Simulation summary

cubic LaAlH6 (space group Fm-3m, No. 225) was studied in HSE06, where its calculated smallest direct gap equals 3.823 eV.
tetragonal CsCaP (space group P4/nmm, No. 129) (+0.5% biaxial strain in the (001) plane) was studied in BEEF-vdW, where its calculated smallest direct gap equals 1.934 eV.
Experimentally, CdZn3Se4 (alloy, F-43m) has a band gap of 2.46 eV (film, 15 K, photoluminescence). Within TASK, trigonal CdZn3Se4 (space group P3m1, No. 156) (on the lattice of CdZn3S4) is found to have a calculated smallest direct gap of 2.755 eV.
trigonal SnMg7S6Se2 (space group P3m1, No. 156) was studied in PBEsol, where its calculated smallest direct gap equals 1.450 eV.
CdHg2S3 (space group Cc) was studied in HSE06, where its calculated smallest direct gap equals 0.924 eV and its hole mass (harmonic mean over directions) equals 0.217 m_e.
In the lab, unstrained CdGeP2 (I-42d) shows a band gap of 1.72 eV. CdGeP2 (space group I-42d) (on the lattice of CdGeAs2) was studied in r2SCAN, where its calculated smallest direct gap equals 0.496 eV.
Within HSE12, triclinic C12H10Cl2HgN2O4 (space group P-1, No. 2) (at 1 GPa) is found to have a calculated smallest direct gap of 3.667 eV.
monoclinic HgGa2S2Se2 (space group C2, No. 5) was studied in GW (G0W0@r2SCAN), where its calculated smallest direct gap equals 2.383 eV.
Within SG4, rhombohedral BeCd3S2Se2 (space group R3m, No. 160) is found to have a calculated smallest direct gap of 0.814 eV.
In experiments on In0.5Ga0.5N (alloy, wurtzite, P63mc), the band gap is 1.75 eV (film, 295 K, optical absorption). Within HSE06, rhombohedral InGaN2 (space group R3m, No. 160) (at 16 GPa) is found to have a calculated smallest direct gap of 1.593 eV.
Within LDA, monoclinic GaPS2Se2 (space group C2, No. 5) (on the lattice of InPS2Se2) is found to have a calculated smallest direct gap of 1.756 eV.
Within PBEsol0, rhombohedral MgCdO2 (space group R3m, No. 160) (at 4 GPa) is found to have a calculated smallest direct gap of 2.818 eV.
Within sX-LDA, monoclinic CaTiN2O8 (space group C2/m, No. 12) is found to have a calculated smallest direct gap of 3.348 eV.
monoclinic palladium diphosphide (space group C2/c, No. 15) was studied in B3PW91, where its calculated smallest direct gap equals 1.828 eV.
Within PBEsol, rhombohedral K4MgAsP (space group R3m, No. 160) is found to have a calculated smallest direct gap of 0.598 eV.
tetragonal Cs2SeI4 (space group I4/mmm, No. 139) was studied in DD-RSH-CAM, where its calculated smallest direct gap equals 3.653 eV.
Within evGW0@r2SCAN, tetragonal SnSi5N8 (space group I-4, No. 82) is found to have a calculated smallest direct gap of 5.460 eV.
Within r2SCAN, orthorhombic Mg2Cd2S3Se (space group Cmm2, No. 35) is found to have a calculated smallest direct gap of 2.364 eV.
Within HISS, tetragonal Sn5SSe4 (space group I4/mmm, No. 139) (remark: doubtful: the gap is so narrow that the bands may be crossed or inverted) is found to have a calculated smallest direct gap of 0.091 eV.
Experiment gives In0.25Ga0.75As (alloy, F-43m) a band gap of 1.18 eV (film, strained on GaAs, optical measurement). orthorhombic InGa3As4 (space group Pmm2, No. 25) was studied in WC (remark: doubtful: the gap is so narrow that the bands may be crossed or inverted), where its calculated smallest direct gap equals 0.044 eV.
Within M06-SX, tetragonal Be2CuInS4 (space group I-42m, No. 121) is found to have a calculated smallest direct gap of 3.195 eV.
triclinic C8H10ClNO (space group P-1, No. 2) was studied in mTASK, where its calculated smallest direct gap equals 3.921 eV.
Ge5SnN8 (space group R-3m) was studied in HSE06, where its calculated smallest direct gap equals 2.689 eV.
rhombohedral La6MoO12 (space group R-3, No. 148) was studied in HSEsol, where its calculated smallest direct gap equals 3.723 eV.
Within PBEsol, SnGe5S2Te4 (space group Cm) (+2% uniaxial strain along [100], other dimensions held) is found to have a calculated smallest direct gap of 0.272 eV.
rhombohedral PbSnSSe (space group R3m, No. 160) (at 0.5 GPa) was studied in r2SCAN, where its calculated smallest direct gap equals 0.205 eV.
rhombohedral Rb4ZnSb2 (space group R-3m, No. 166) was studied in DD-RSH-CAM, where its calculated smallest direct gap equals 1.840 eV.
Within HSE06, the (100) facet of monoclinic AuAsTe (space group C2/m, No. 12) (5.7 Å film) is found to have a calculated smallest direct gap of 1.715 eV.
Within HSE06+D3(BJ), orthorhombic C5H5Br2N (space group Pca21, No. 29) is found to have a calculated smallest direct gap of 3.612 eV.
hexagonal BaMgPH (space group P63mc, No. 186) was studied in HSE06, where its calculated smallest direct gap equals 2.359 eV.
Within HSE06+D3, trigonal ZrP2O6H2 (space group P-3m1, No. 164) (+1.6% biaxial strain in the (0001) plane, other dimensions held) is found to have a calculated smallest direct gap of 5.930 eV, an energy relative to the unstrained cell of 4.198 meV/atom and a mean in-plane stress, positive in tension of 3.638 GPa.
Experiment gives bulk Cu2GeSe3 (Imm2) a band gap of 0.8 eV (thermal gap). The (100) facet of orthorhombic copper germanium selenide (space group Cmc21, No. 36) (11.7 Å film) was studied in HSE06, where its calculated smallest direct gap equals 1.374 eV.